PBEsol+D3(BJ) run on TiSe (titanium monoselenide) [P63/mmc], ε_[0001] = -0.5%, uniaxial finished: volume = 15.8 Å³ per atom [experimental value: unstrained TiSe (P63/mmc): volume = 17.06 Å³/atom (diffraction)]